* InNi6Te2 [I4mm]: r2SCAN cell volume per atom 15.1 Å³ per atom
* AuPd2Ba4 [I-42d]: r2SCAN cell volume per atom 34.6 Å³ per atom
* Au2Pt2Sr5 [Cmce]: r2SCAN cell volume per atom 29.6 Å³ per atom
* CuCoTi [I4mm], at 5 GPa: EAM (force field) (remark: doubtful: it relaxed to a cell whose proportions differ from the given one's by over 8%) cell volume per atom 12.9 Å³ per atom
* Ru5Ta [Cmmm]: PBEsol cell volume per atom 14.1 Å³ per atom
* AgAlO2 [P63/mmc]: r2SCAN+D3(BJ)-ATM cell volume per atom 10.9 Å³ per atom; vs experiment: volume 11.09 Å³/atom (diffraction)
* Pt3Pd3Fe2 [Fmmm]: EAM (force field) (remark: not the ground state) cell volume per atom 13.8 Å³ per atom
* SmAuAs2 [Pnma]: r2SCAN cell volume per atom 21.4 Å³ per atom
* Mn6CoGe [Amm2]: r2SCAN cell volume per atom 13.8 Å³ per atom
* Nb3Ta3As3SbP2 [C2]: r2SCAN cell volume per atom 17.6 Å³ per atom
* ZnLu2Si2 [Immm]: r2SCAN+SOC cell volume per atom 18.7 Å³ per atom
* GaMnZrC [P-6m2]: MACE-MPA-0 (machine-learned potential) cell volume per atom 13.9 Å³ per atom
* SrYO4B [Pnma]: r2SCAN cell volume per atom 13.7 Å³ per atom
* ScGa2AlN4 [P-42m], -1.6% biaxial strain in the (100) plane: r2SCAN cell volume per atom 11.8 Å³ per atom
* Zn3BeO4 [Pmn21]: HSE06 cell volume per atom 10.4 Å³ per atom
* Ni2ZrSi [Cmcm]: r2SCAN cell volume per atom 13.7 Å³ per atom
* FeCeF6 [Fm-3m]: r2SCAN+U cell volume per atom 19.1 Å³ per atom
* NiFr2H4 [I4/mmm], at 1.5 GPa: HSE06 cell volume per atom 22.3 Å³ per atom
* Rh2Ru2Y5 [I4/mmm]: r2SCAN+rVV10 cell volume per atom 21.3 Å³ per atom
* Hg2MgTe3 [Imm2], at 4 GPa: PBEsol cell volume per atom 31.4 Å³ per atom
* C11H9ClN2O4 [P-1]: r2SCAN+rVV10 cell volume per atom 10.0 Å³ per atom
* SnRb3F7 [Cm]: r2SCAN cell volume per atom 19.1 Å³ per atom
* Al4Au2Pd3 [C2/m]: r2SCAN cell volume per atom 15.0 Å³ per atom
* ThCr2Si2-type BaPd2As2 [I4/mmm]: r2SCAN cell volume per atom 21.3 Å³ per atom
* Ag2CuPO4 [P1]: HSE06 cell volume per atom 13.3 Å³ per atom
* C30H30O4 [P-1]: r2SCAN+rVV10 cell volume per atom 8.6 Å³ per atom
* ZnCd2S2Te [P3m1], -0.75% uniaxial strain along [1-100]: LDA cell volume per atom 24.5 Å³ per atom
* Al2NiMn [P4/mmm]: LAK (remark: doubtful) cell volume per atom 13.3 Å³ per atom
* Nb6Al2MgC3 [Cc]: r2SCAN cell volume per atom 14.9 Å³ per atom
* TaBiF8 [P21/m]: r2SCAN+rVV10 cell volume per atom 14.6 Å³ per atom
* MgGeIn2O5 [P3m1]: r2SCAN+rVV10 cell volume per atom 12.5 Å³ per atom
* CsCoO2 [Cmce]: r2SCAN+U cell volume per atom 19.3 Å³ per atom